Computed values

| Compound | Space group | System | Theory | Remark | Result | experiment |
|---|---|---|---|---|---|---|
| Pd<sub>6</sub>Sc<sub>2</sub>B | R-3m, No. 166 | - | r2SCAN meta-GGA | - | formation energy relative to the convex hull 0.0 meV per atom; atomization energy per atom 5.12 eV per atom; density of states at the Fermi energy 0.35 per eV per atom; γ<sub>bare</sub> 7.47 mJ/(mol K²); crystal density 9.11 g/cm³ | - |
| In<sub>4</sub>CuLa<sub>5</sub> | P4/mmm, No. 123 | - | r2SCAN meta-GGA | - | formation energy relative to the convex hull 38 meV per atom; atomization energy per atom 3.84 eV per atom; density of states at the Fermi energy 0.77 per eV per atom; γ<sub>bare</sub> 18.1 mJ/(mol K²); crystal density 6.85 g/cm³ | - |
| CoCrTa<sub>2</sub> | Fm-3m, No. 225 | in the Ta<sub>2</sub>CrRu lattice | PBEsol+DMFT | - | linear specific heat coefficient γ 24.508 mJ/(mol K²) | - |
| kotulskite (palladium monotelluride) | P6<sub>3</sub>/mmc, No. 194 | - | PBEsol+SOC | - | SC gap 0.44 meV; superconducting gap spread 35 %; superconducting London penetration depth 47 nm; coherence length 160 nm; electronic specific heat coefficient γ including electron-phonon enhancement 5.6 mJ/(K² mol of formula units); DOS at E<sub>F</sub> summed over both spin channels 0.70 per eV per atom | Sommerfeld coefficient 6.3 mJ/(mol K²) (below 10 K, from the heat capacity, on a polycrystal) |
| AlGaNiLa | R3m, No. 160 | - | r2SCAN meta-GGA | - | formation energy relative to the convex hull 115 meV per atom; atomization energy per atom 4.32 eV per atom; density of states at the Fermi energy 0.68 per eV per atom; γ<sub>bare</sub> 6.36 mJ/(mol K²); crystal density 6.02 g/cm³ | - |
| Zn<sub>7</sub>Ir<sub>5</sub>Ca | Imm2, No. 44 | - | r2SCAN meta-GGA | - | formation energy relative to the convex hull 60 meV per atom; atomization energy per atom 3.99 eV per atom; density of states at the Fermi energy 0.56 per eV per atom; γ<sub>bare</sub> 17.2 mJ/(mol K²); crystal density 11.89 g/cm³; SOC-corrected formation energy -0.301 eV per atom | - |
| AlCo<sub>2</sub>Ho<sub>2</sub> | Immm, No. 71 | - | r2SCAN meta-GGA | - | formation energy relative to the convex hull 4 meV per atom; density of states at the Fermi energy 0.71 per eV per atom; γ<sub>bare</sub> 8.35 mJ/(mol K²); crystal density 8.64 g/cm³; net magnetic moment excluding 4f moments 0.00 μB per formula unit | - |
| Pt<sub>5</sub>Rh<sub>4</sub>Mn<sub>4</sub> | I4/m, No. 87 | - | r2SCAN meta-GGA | - | formation energy relative to the convex hull 69 meV per atom; atomization energy per atom 5.27 eV per atom; density of states at the Fermi energy 0.85 per eV per atom; γ<sub>bare</sub> 25.9 mJ/(mol K²); crystal density 14.23 g/cm³; SOC-corrected formation energy -0.412 eV per atom | - |
| La<sub>2</sub>SrP | R3m, No. 160 | - | r²SCAN+rVV10 | - | formation energy relative to the convex hull 55 meV per atom; atomization energy per atom 4.35 eV per atom; density of states at the Fermi energy 0.31 per eV per atom; γ<sub>bare</sub> 2.92 mJ/(mol K²); crystal density 4.22 g/cm³ | - |
| InRh<sub>5</sub>Sc<sub>2</sub>Ge<sub>2</sub> | P4/mbm, No. 127 | - | r2SCAN meta-GGA | - | formation energy relative to the convex hull 61 meV per atom; atomization energy per atom 5.36 eV per atom; density of states at the Fermi energy 0.32 per eV per atom; γ<sub>bare</sub> 7.4 mJ/(mol K²); crystal density 8.91 g/cm³ | - |
| Sr2AuGa5 | Cmcm | - | r2SCAN meta-GGA | - | formation energy relative to the convex hull 45 meV per atom; atomization energy per atom 3.20 eV per atom; density of states at the Fermi energy 0.36 per eV per atom; γ<sub>bare</sub> 6.72 mJ/(mol K²); crystal density 6.74 g/cm³; SOC-corrected formation energy -0.556 eV per atom | - |
| Zn<sub>2</sub>Pt<sub>8</sub>Nb | C2/m, No. 12 | - | r2SCAN meta-GGA | - | formation energy relative to the convex hull 84 meV per atom; atomization energy per atom 5.47 eV per atom; density of states at the Fermi energy 0.73 per eV per atom; γ<sub>bare</sub> 19.0 mJ/(mol K²); crystal density 17.8 g/cm³; SOC-corrected formation energy -0.464 eV per atom | - |
| ThYCs<sub>2</sub>S<sub>4</sub> | P2/m, No. 10 | - | r²SCAN+rVV10 | - | formation energy relative to the convex hull 32 meV per atom; atomization energy per atom 5.12 eV per atom; density of states at the Fermi energy 0.43 per eV per atom; γ<sub>bare</sub> 8.08 mJ/(mol K²); crystal density 5.06 g/cm³; SOC-corrected formation energy -2.051 eV per atom | - |
| Zn<sub>2</sub>TiSi | C2/m, No. 12 | - | PBEsol+DMFT | - | linear specific heat coefficient γ 2.916 mJ/(mol K²) | - |
| amorphous Ge<sub>15</sub>As<sub>29</sub>Te<sub>10</sub>S<sub>46</sub> (at.%) | - | - | r²SCAN+rVV10 | a learned potential made the glass | vibrational entropy at 300 K 4.21 k_B per atom; zero-point energy 35.8 meV per atom | - |
| TiSc | Pbcm, No. 57 | - | r2SCAN meta-GGA | - | formation energy relative to the convex hull 46 meV per atom; atomization energy per atom 4.31 eV per atom; density of states at the Fermi energy 0.27 per eV per atom; γ<sub>bare</sub> 1.28 mJ/(mol K²); crystal density 3.59 g/cm³ | - |
| Fe<sub>2</sub>MoTa<sub>3</sub> | P4/mmm, No. 123 | - | r2SCAN meta-GGA | - | formation energy relative to the convex hull 59 meV per atom; atomization energy per atom 6.54 eV per atom; density of states at the Fermi energy 0.66 per eV per atom; γ<sub>bare</sub> 9.30 mJ/(mol K²); crystal density 13.71 g/cm³; SOC-corrected formation energy -0.083 eV per atom | - |
| ethylene glycol (C<sub>2</sub>H<sub>6</sub>O<sub>2</sub>) | - | - | r²SCAN+rVV10 | - | C<sub>v</sub>(50 K) 20 J/(mol K); C<sub>v</sub>(100 K) 41 J/(mol K); C<sub>v</sub>(200 K) 63 J/(mol K); C<sub>v</sub>(298 K) 83 J/(mol K); C<sub>v</sub>(600 K) 140 J/(mol K); C<sub>v</sub>(1000 K) 183 J/(mol K) | - |
| cubic titanium monocarbide (TiC) | - | element: Ti | r²SCAN, harmonic, at constant volume | - | C<sub>V</sub>(298 K) from r2SCAN harmonic phonons 33.8 J/(mol K) | heat capacity 33.51 J/(mol K) (298 K) |
| VNiO<sub>4</sub> | P2/c, No. 13 | uniaxially strained by -2.25% along [010], zero transverse strain | PBEsol+DMFT | - | linear specific heat coefficient γ 32.298 mJ/(mol K²) | - |
| FeVSb | P6<sub>3</sub>/mmc, No. 194 | - | PBEsol+DMFT | - | linear specific heat coefficient γ 18.486 mJ/(mol K²) | - |
| Ga<sub>4</sub>AgCoSc<sub>2</sub> | Amm2, No. 38 | - | r2SCAN meta-GGA | - | formation energy relative to the convex hull 84 meV per atom; atomization energy per atom 3.81 eV per atom; density of states at the Fermi energy 0.42 per eV per atom; γ<sub>bare</sub> 7.84 mJ/(mol K²); crystal density 6.76 g/cm³ | - |
| V<sub>2</sub>MoS<sub>6</sub> | R-3, No. 148 | - | PBEsol+DMFT | - | linear specific heat coefficient γ 20.115 mJ/(mol K²) | - |
| InAu<sub>2</sub>Mg<sub>8</sub> | Imm2, No. 44 | - | r2SCAN meta-GGA | - | formation energy relative to the convex hull 46 meV per atom; atomization energy per atom 2.39 eV per atom; density of states at the Fermi energy 0.30 per eV per atom; γ<sub>bare</sub> 7.7 mJ/(mol K²); crystal density 5.16 g/cm³; SOC-corrected formation energy -0.320 eV per atom | - |